Computed values

LaIr<sub>5</sub>Al<sub>2</sub> intermetallic (I4/mmm, #139), with the lattice vectors of LaPt<sub>5</sub>Al<sub>2</sub> by PBEsol+SOC → calculated E<sub>gap</sub> 0.0 eV
ZrMn<sub>2</sub>Pt<sub>9</sub> intermetallic (P4/mmm, #123) by r2SCAN meta-GGA → calculated E<sub>gap</sub> 0.0 eV
rubidium copper rhodium chloride RbCuRhCl<sub>6</sub> (C2, #5) by HSE06 hybrid DFT → calculated E<sub>gap</sub> 2.4 eV
PuZrF6 (Fm-3m) by HSE06 hybrid DFT → calculated E<sub>gap</sub> 0.7 eV
strontium titanium nitride SrTiN<sub>2</sub> (P4/nmm, #129) by HSE06 hybrid DFT → calculated E<sub>gap</sub> 2.0 eV [expt.: band gap 1.63 eV (polycrystal, optical absorption edge)]
C<sub>6</sub>HBr<sub>2</sub>N<sub>3</sub>O<sub>6</sub> (C2, #5) by r2SCAN+D3(BJ) → calculated E<sub>gap</sub> 2.7 eV
Be<sub>5</sub>STe<sub>4</sub> (Imm2, #44) by revPBE0 → calculated E<sub>gap</sub> 3.1 eV
magnesium niobium iridium antimonide MgNb<sub>2</sub>Ir<sub>3</sub>Sb<sub>3</sub> (Cc, #9) by HSE06 hybrid DFT → calculated E<sub>gap</sub> 1.2 eV